Computed values

BaCoN in #62 / DFT-r2SCAN / largest atomic magnetic moment 1.46 μ_B / μ_0M_s 0.00 T / magnitude of the spin polarization at the Fermi level 0.00 %
CoB2O4 (cobalt metaborate) in #15 / r²SCAN+U / largest atomic magnetic moment 2.62 μ_B / μ_0M_s 0.00 T / E(lowest non-FM order) − E(FM) -6 meV per magnetic atom
Zr2Ni17 in #166 / DFT-r2SCAN / largest atomic magnetic moment 0.60 μ_B / μ_0M_s 0.38 T / magnitude of the spin polarization at the Fermi level 63 % / E(lowest non-FM order) − E(FM) 24 meV per magnetic atom
Fe4Ga2O9 in #12 / DFT-r2SCAN / largest atomic magnetic moment 3.89 μ_B / μ_0M_s 0.00 T / E(lowest non-FM order) − E(FM) -207 meV per magnetic atom
trigonal iron thiogallate / r²SCAN+rVV10 / largest atomic magnetic moment 3.43 μ_B / μ_0M_s 0.00 T / E(lowest non-FM order) − E(FM) -10 meV per magnetic atom
NdFe2Al in #51 / DFT-r2SCAN (remark: 4f moments left out; the magnetic order is undecided) / largest atomic magnetic moment 2.53 μ_B / μ_0M_s 0.66 T / magnitude of the spin polarization at the Fermi level 4 % / E(lowest non-FM order) − E(FM) 1 meV per magnetic atom
CaBiF6 in #148 / DFT-r2SCAN (remark: the magnetic order is undecided) / largest atomic magnetic moment 0.15 μ_B / μ_0M_s 0.08 T
LiFeAs (lithium iron arsenide) in #129 / DFT-PBEsol / largest atomic magnetic moment 1.14 μ_B / μ_0M_s 0.00 T / magnitude of the spin polarization at the Fermi level 0.00 % / E(lowest non-FM order) − E(FM) -31 meV per magnetic atom
Ba2CuTeO6 in #139 / r²SCAN+U / largest atomic magnetic moment 0.72 μ_B / μ_0M_s 0.00 T / E(lowest non-FM order) − E(FM) -22 meV per magnetic atom
GdScWO6 in #33 / DFT-HSE06 (remark: the magnetic order is undecided) / largest atomic magnetic moment 6.89 μ_B / μ_0M_s 0.00 T / E(lowest non-FM order) − E(FM) 0.0 meV per magnetic atom
CdGa35Al3N39 in R3 / DFT-r2SCAN (remark: the magnetic order is undecided) / largest atomic magnetic moment 0.08 μ_B / μ_0M_s 0.01 T / magnitude of the spin polarization at the Fermi level 51 %
CrSi (chromium monosilicide) in #109 / DFT-r2SCAN / largest atomic magnetic moment 1.05 μ_B / μ_0M_s 0.00 T / magnitude of the spin polarization at the Fermi level 0.00 % / E(lowest non-FM order) − E(FM) -17 meV per magnetic atom
AlWO5 in #7 / HSE06+D3 / largest atomic magnetic moment 0.55 μ_B / μ_0M_s 0.00 T / E(lowest non-FM order) − E(FM) -4 meV per magnetic atom
CaMnGeO4 in #62 / r²SCAN+U / largest atomic magnetic moment 4.28 μ_B / μ_0M_s 0.00 T / E(lowest non-FM order) − E(FM) -4 meV per magnetic atom
NbMnP in #62 / DFT-r2SCAN / largest atomic magnetic moment 2.48 μ_B / μ_0M_s 0.00 T / magnitude of the spin polarization at the Fermi level 0.00 % / E(lowest non-FM order) − E(FM) -95 meV per magnetic atom; vs experiment: ordered moment 1.2 μB (orthorhombic Pnma, for Mn, earlier magnetic structure determination)
Ag5Mn4Ga5CrTe15 in Cm / DFT-HSE06 / largest atomic magnetic moment 4.45 μ_B / μ_0M_s 0.05 T / E(lowest non-FM order) − E(FM) -24 meV per magnetic atom